Computed values

formula	symmetry	system	lab value	method	result
hexagonal InY2	P63/mmc, no. 194	wavelength: 633, thickness: 10	-	r2SCAN, from the optical spectrum	plasma energy of the free electrons 2.66 eV
trigonal ordered SnS1.75Se0.25	P3m1, no. 156	As_S (site 3 of 7), 1/21 substitution	-	LDA	net spin moment of the cell 1 μB; largest spin moment on one atom 0.485 μB
tetragonal ordered Ba0.5Sr0.5Cu2O2	I-4m2, no. 119	-	-	HSE	theoretical band gap 2.83 eV
monoclinic CuCsTe4	P21/c, no. 14	-	-	HSE	theoretical least direct gap 1.10 eV
cubic Ru2VTi	Fm-3m, no. 225	-	-	r²SCAN	volume 13.9 Å³/atom
ThMnPN	P4/nmm	-	-	r²SCAN	largest atomic moment 3.70 μB; magnetisation 0.00 T; lead of parallel spins over the best other order -509 meV per magnetic atom
VNiSi	Pnma	no spin	-	r²SCAN	density 6.38 g/cm³; cohesive energy 5.27 eV/atom; states at Fermi level 0.81 per eV per atom
rhombohedral InCo18	R-3, no. 148	-	-	r²SCAN	formation energy 0.06 eV/atom
orthorhombic SnBaAg2Te4	I222, no. 23	-	-	HSE	theoretical band gap 0.23 eV
rutile tin dioxide	-	at 1.5 GPa	-	PBE+SOC	hole mass (harmonic mean over directions) 1.419 m_e
CoGa3	P42/mnm	-	formation enthalpy = -118 kJ/mol (by high-temperature direct synthesis calorimetry)	r²SCAN	formation energy -0.19 eV/atom
Cu2HgSe2	P-4m2	-	-	r2SCAN+rVV10	volume 21.2 Å³/atom